ZnMg2O3 (space group #164); r²SCAN; isochoric heat capacity (50 K) 7.8 J/(mol K); isochoric heat capacity (100 K) 35.4 J/(mol K); isochoric heat capacity (200 K) 89.4 J/(mol K); isochoric heat capacity (298 K) 115.8 J/(mol K); isochoric heat capacity (600 K) 139.8 J/(mol K); isochoric heat capacity (1000 K) 145.8 J/(mol K)
BaNi2Si (space group Pmmn), (100) surface, 8.0 Å film; PBEsol+DMFT; electronic heat capacity coefficient γ 9.476 mJ/(mol K²)
Sn2Co3Hf2 (space group #160); r²SCAN; energy above hull 12 meV/atom; cohesive energy 5.15 eV/atom; states at Fermi level 0.55 per eV per atom; unenhanced Sommerfeld coefficient 9.03 mJ/(mol K²); density 11.07 g/cm³; formation energy with spin-orbit coupling -0.379 eV/atom
TiPdSi (space group Pnma); GGA-PBEsol; lowest optical phonon at the zone centre (negative if imaginary) 107.1 cm⁻¹; mean linear thermal expansion coefficient at 300 K 8.108 10⁻⁶/K; mean Grüneisen parameter at 300 K 1.746; heat capacity at constant pressure at 300 K 67.05 J/(mol K); entropy at 298.15 K 75.24 J/(mol K)
Ba2Ca2Mg15 (space group R-3m); r²SCAN; energy above hull 35 meV/atom; cohesive energy 1.84 eV/atom; states at Fermi level 0.54 per eV per atom; unenhanced Sommerfeld coefficient 24.1 mJ/(mol K²); density 2.21 g/cm³
ZrMgY (space group #59); r²SCAN; energy above hull 101 meV/atom; cohesive energy 3.81 eV/atom; states at Fermi level 0.77 per eV per atom; unenhanced Sommerfeld coefficient 5.46 mJ/(mol K²); density 4.28 g/cm³
ZrCuGe (space group P4/nmm); r²SCAN; energy above hull 0.0 meV/atom; cohesive energy 5.13 eV/atom; states at Fermi level 0.36 per eV per atom; unenhanced Sommerfeld coefficient 2.58 mJ/(mol K²); density 7.73 g/cm³
ZnHf6Sb2 (space group #189); r²SCAN; energy above hull 0.0 meV/atom; cohesive energy 5.45 eV/atom; states at Fermi level 0.38 per eV per atom; unenhanced Sommerfeld coefficient 8.01 mJ/(mol K²); density 12.12 g/cm³; formation energy with spin-orbit coupling -0.478 eV/atom
Ga2Pt6La3 (space group #229); r²SCAN; energy above hull 88 meV/atom; cohesive energy 5.73 eV/atom; states at Fermi level 0.51 per eV per atom; unenhanced Sommerfeld coefficient 13.1 mJ/(mol K²); density 12.59 g/cm³; formation energy with spin-orbit coupling -1.015 eV/atom
Y2PtSe5 (space group Pbam); r2SCAN+rVV10, harmonic; ratio of the lowest phonon gap's upper edge to its lower (1 if there is no gap) by r2SCAN 1; zero-point energy by r2SCAN 26.8 meV per atom; vibrational entropy at 298 K by r2SCAN 292.0 J/(mol K)
GaIrNiSc (space group #119); r²SCAN; energy above hull 64 meV/atom; cohesive energy 5.36 eV/atom; states at Fermi level 0.31 per eV per atom; unenhanced Sommerfeld coefficient 2.92 mJ/(mol K²); density 10.53 g/cm³; formation energy with spin-orbit coupling -0.690 eV/atom
Ca5Mg2Ga (space group Pbam); r²SCAN; energy above hull 59 meV/atom; cohesive energy 2.24 eV/atom; states at Fermi level 0.74 per eV per atom; unenhanced Sommerfeld coefficient 14.00 mJ/(mol K²); density 2.06 g/cm³
Au5Ag4 (space group #139); r²SCAN; energy above hull 11 meV/atom; cohesive energy 3.24 eV/atom; states at Fermi level 0.27 per eV per atom; unenhanced Sommerfeld coefficient 5.67 mJ/(mol K²); density 15.03 g/cm³; formation energy with spin-orbit coupling -0.062 eV/atom
CaGe2P2 (space group R-3m); r2SCAN+rVV10; energy above hull 87 meV/atom; cohesive energy 3.99 eV/atom; states at Fermi level 0.07 per eV per atom; unenhanced Sommerfeld coefficient 0.80 mJ/(mol K²); density 4.02 g/cm³
Sn4Pt3RhLa2 (space group #115); r²SCAN; energy above hull 16 meV/atom; cohesive energy 5.28 eV/atom; states at Fermi level 0.56 per eV per atom; unenhanced Sommerfeld coefficient 13.2 mJ/(mol K²); density 10.63 g/cm³; formation energy with spin-orbit coupling -0.924 eV/atom
Cd2AuPtLa (space group #107); r²SCAN; energy above hull 3 meV/atom; cohesive energy 3.74 eV/atom; states at Fermi level 0.52 per eV per atom; unenhanced Sommerfeld coefficient 6.10 mJ/(mol K²); density 11.04 g/cm³; formation energy with spin-orbit coupling -0.696 eV/atom
niobium(IV) selenide (NbSe2) (space group #166); PBEsol+DMFT; electronic heat capacity coefficient γ 5.199 mJ/(mol K²); vs measured: NbSe2 (P63/mmc): Sommerfeld coefficient = 19.08 mJ/(mol K²) (from 0.6 to 10 K, by relaxation calorimetry, on a single crystal)
Sc5Ge3 (space group #193); r²SCAN; vibrational entropy (50 K) 15.2 J/(mol K); vibrational entropy (100 K) 69.6 J/(mol K); vibrational entropy (200 K) 171.2 J/(mol K); vibrational entropy (298 K) 243.2 J/(mol K); vibrational entropy (600 K) 377.6 J/(mol K); vibrational entropy (1000 K) 478.4 J/(mol K)
Zn5Rh6Hf (space group #65); r²SCAN; energy above hull 0.0 meV/atom; cohesive energy 4.49 eV/atom; states at Fermi level 0.36 per eV per atom; unenhanced Sommerfeld coefficient 10.1 mJ/(mol K²); density 11.2 g/cm³; formation energy with spin-orbit coupling -0.621 eV/atom
TiNiZnO4 (space group #74); r2SCAN+U; isochoric heat capacity (50 K) 15.4 J/(mol K); isochoric heat capacity (100 K) 49.0 J/(mol K); isochoric heat capacity (200 K) 104.3 J/(mol K); isochoric heat capacity (298 K) 133.7 J/(mol K); isochoric heat capacity (600 K) 162.4 J/(mol K); isochoric heat capacity (1000 K) 170.1 J/(mol K)
CuRbBr3 (space group #139); r2SCAN+rVV10; energy above hull 0.0 meV/atom; cohesive energy 2.95 eV/atom; states at Fermi level 0.13 per eV per atom; unenhanced Sommerfeld coefficient 1.50 mJ/(mol K²); density 4.64 g/cm³
CuSbSe (space group #62); r²SCAN; energy above hull 0.0 meV/atom; cohesive energy 3.16 eV/atom; states at Fermi level 0.02 per eV per atom; unenhanced Sommerfeld coefficient 0.15 mJ/(mol K²); density 5.90 g/cm³; formation energy with spin-orbit coupling -0.164 eV/atom
Mn2VO7P (space group #8); r2SCAN+U; isochoric heat capacity (50 K) 31 J/(mol K); isochoric heat capacity (100 K) 86 J/(mol K); isochoric heat capacity (200 K) 155 J/(mol K); isochoric heat capacity (298 K) 195 J/(mol K); isochoric heat capacity (600 K) 244 J/(mol K); isochoric heat capacity (1000 K) 263 J/(mol K)
NiCoP (space group #216); r²SCAN; energy above hull 0.0 meV/atom; cohesive energy 4.76 eV/atom; states at Fermi level 0.41 per eV per atom; unenhanced Sommerfeld coefficient 2.91 mJ/(mol K²); density 7.18 g/cm³